DFT results

formula & symmetry & system & functional & remark & result & experiment \\
\hline
BaCaAs2 & P-6m2 & electrons & r²SCAN+SOC & The undoped crystal's own electrons and holes change the coefficient by 10 μV/K or more up to 10¹⁸ per cm³ at 300 K, up to 10¹⁹ at 600 K and up to 10¹⁹ at 900 K, and the second set's often at heavier doping and lower temperature too. Those values hang on the gap, and on giving electrons and holes the same relaxation time. r2SCAN usually makes a gap too narrow. HSE06 gives these bands a gap of 0.44 eV & (S²σ/τ)_max at T = 600 K subject to abs(S) ≥ 100 μV/K 13 ×10¹⁰ W/(m K² s); (S²σ/τ)_max at T = 900 K subject to abs(S) ≥ 100 μV/K 29 ×10¹⁰ W/(m K² s) & - \\
monoclinic Sr2PtCu & P21/m & - & r²SCAN & - & unscreened Drude plasma frequency ħω_p 3.49 eV; minimum Drude plasma frequency over polarization directions 2.56 eV; lowest plasmon frequency 6.58 eV; plasmonic figure of merit −ε′/ε″ at 633 nm 0.12; solar absorptance of an opaque sample 51 %; T_vis of a 10 nm film 39 % & - \\
orthorhombic Ag3Zn4 & Immm & - & r²SCAN & - & plasma frequency ωp 8.81 eV; Fermi velocity vF (rms) 14.2 ×10⁵ m/s; ρ0 × λ 9.17 ×10⁻¹⁶ Ω m²; plasma frequency along the direction where it is lowest 8.19 eV; maximum plasma energy ħω_p 9.26 eV; best-axis ρλ 8.47 ×10⁻¹⁶ Ω m² & - \\
monoclinic ZrO2 & - & defect pair of a titanium-for-zirconium substitution and a native oxygen interstitial (Ti_Zr–O_i) & HSE & the host may rearrange around Ti_Zr–O_i(-3) & charge-state transition level (2-/3-) referenced to the VBM 4.01 eV; charge-state transition level (2-/3-) under the CBM 1.20 eV & - \\
Sr8P5Se & I-4 & - & r²SCAN+rVV10 & - & plasma frequency ωp 1.43 eV; Fermi velocity vF (rms) 1.94 ×10⁵ m/s; ρ0 × λ 50.7 ×10⁻¹⁶ Ω m²; plasma frequency along the direction where it is lowest 1.42 eV; maximum plasma energy ħω_p 1.47 eV; best-axis ρλ 48.4 ×10⁻¹⁶ Ω m² & - \\
Ba2NiAs2 & C2/m & - & r²SCAN+rVV10 & - & unscreened Drude plasma frequency ħω_p 1.97 eV; minimum Drude plasma frequency over polarization directions 0.79 eV; lowest plasmon frequency 11.45 eV; solar absorptance of an opaque sample 61 %; T_vis of a 10 nm film 42 %; hyperbolic window width 0.30 eV & - \\
monolayer ZrSe3 on Ru(10-10) & - & - & r²SCAN+rVV10 with HSE06 band edges & the sheet didn't stay whole; this method failed a lab check: a barrier's change between two contacts, against spectra & Schottky barrier height for electrons 0.251 eV; Schottky barrier height for holes 0.973 eV & - \\
rhombohedral MgHgO2 & R-3m & uniaxial [0001] strain of -1.2% & TASK & - & theoretical bandgap 3.0 eV & - \\
rhombohedral Cu4Si3 & R-3m & - & r²SCAN & - & formation enthalpy 0.0 eV atom⁻¹ & - \\
tetragonal MgMn3C & P4mm & - & r²SCAN & - & magnetic moment 0.0 μ_B/atom & - \\
trigonal ScInGeBr6 & P312 & - & r²SCAN+rVV10 & - & Br-site Vzz -15.5 ×10²¹ V/m²; asymmetry parameter η of the Br EFG tensor 0.31; Br quadrupolar coupling constant CQ (absolute value) 116 MHz; highest NQR transition frequency for Br 58.7 MHz & - \\
cubic Er3AlC & Pm-3m & (1 1 0) surface & r²SCAN & - & vacuum work function 2.4 eV & - \\
tetragonal Sr2Zn4Ge3Bi & P-4m2 & - & r²SCAN & - & shear modulus μ 25.3 GPa; E-modulus 66.4 GPa; ν 0.31; theoretical density 6.50 g/cm3; bulk modulus B 59.3 GPa; universal elastic anisotropy index 0.66 & - \\
Sr2Pt4ZnSb3 & P-4m2 & - & r²SCAN & - & formation enthalpy -0.9 eV atom⁻¹ & - \\
monoclinic Ag3SiF7 & Cm & - & r²SCAN & - & high-frequency relative permittivity 2.83; phonon contribution to the static permittivity 6.92; refractive index n 1.68; birefringence Δn 0.092; reflectance R (hν < Eg) 0.065; αel 12.9 Å³ per formula unit & - \\
CaFe4Sn6 & I-42m & - & r²SCAN & - & shear modulus μ 37.1 GPa; E-modulus 93.3 GPa; ν 0.26; theoretical density 7.21 g/cm3; bulk modulus B 64.2 GPa; universal elastic anisotropy index 0.43 & - \\
tetragonal TaPt6In & P4/mmm & - & r²SCAN & - & formation enthalpy -0.7 eV atom⁻¹ & - \\
Co2AgAl & P3m1 & (11-20) surface, 8.1 Å film & r²SCAN & - & magnetic moment 0.9 μ_B/atom & - \\
monoclinic CuP2Se6 & C2/c & - & r²SCAN+rVV10 & - & average Bader charge of Cu 0.46 e; average Bader charge of P 0.48 e; average Bader charge of Se -0.24 e & - \\
FeB & P-6m2 & +1.5% biaxial strain in the (11-20) plane & DFT-LDA & - & wavenumber of the lowest-lying optical phonon at the Brillouin zone centre (negative if imaginary) 570.4 cm^-1 & - \\
B-Ta2O5 & - & calculated at 300 K & r²SCAN & - & lattice thermal conductivity κL 9.1 W/mK; isotopically pure κph 9.1 W/mK; phonon thermal conductivity for a grain size of 100 nm 5.8 W/mK; phononic thermal diffusivity 3.5 mm²/s; CV 2.58 MJ/(m³ K); anharmonic phonon line width in % of frequency (heat-capacity-weighted average) 1.7 & Ta2O5 (phase not stated): thermal conductivity 0.12 W/(m K) (cross-plane, 0.5-2.0 um sputtered film on silicon) \\
monoclinic Cr2Ta2C3 & C2/m & - & GGA-PBEsol & - & wavenumber of the lowest-lying optical phonon at the Brillouin zone centre (negative if imaginary) 133.8 cm^-1 & - \\
Au2ZnCl4 & I-42m & - & DFT-LDA & - & formation enthalpy -0.5 eV atom⁻¹ & - \\
Cs2NaNiF6 & C2/m & - & r²SCAN+U & - & mh* along b 40 mₑ & - \\
rhombohedral Sr3ZnPdO6 & R-3c & strontium vacancy defect (Vac_Sr) & r²SCAN with HSE06 band edges & - & photoluminescence linewidth at room temperature for recombination of a conduction-band electron with the defect in charge state -1 0.52 eV & - \\
orthorhombic NdCoO3 & Pnma & - & r²SCAN+U & without LO-TO splitting & highest Γ-point phonon frequency 705 cm^-1 & - \\
orthorhombic AuSb2Se & Pmmm & 121Sb Mössbauer resonance & r²SCAN & - & site-averaged isomer shift δIS (rel. to InSb) -3.82 mm/s & - \\
Mn3GaVSe8 & R3m & +1% biaxial strain in the (0001) plane & DFT-LDA & - & DOS within ~0.4 eV of EF 0.534 states/eV per atom; spin polarization near the Fermi level -37.35 %; maximum spin magnetic moment on a single atom 1.970 μ_B & - \\
K2WF6 & C2/m & - & r²SCAN+U & - & Néel point 2.4 K; mean-field critical temperature 3.6 K; θCW -3.7 K; magnon energy bandwidth 0.94 meV; fastest spin-wave speed 0.50 km/s; slowest spin-wave velocity vsw 0.26 km/s & - \\
huntite-type NdAl3(BO3)4 & - & - & r²SCAN & - & formation enthalpy -3.1 eV atom⁻¹ & - \\
CaNi2(PO4)2 & C2/c & - & r²SCAN+U & - & average Bader charge of Ca 1.67 e; average Bader charge of Ni 1.41 e; average Bader charge of P 3.88 e; average Bader charge of O -1.53 e & - \\
rhombohedral FePt3 & R-3m & - & optB88-vdW & - & magnetic moment 0.9 μ_B/atom & Fe0.25Pt0.75 (alloy, Fm-3m): saturation moment per atom 0.94 μB (4.2 K, magnetization) \\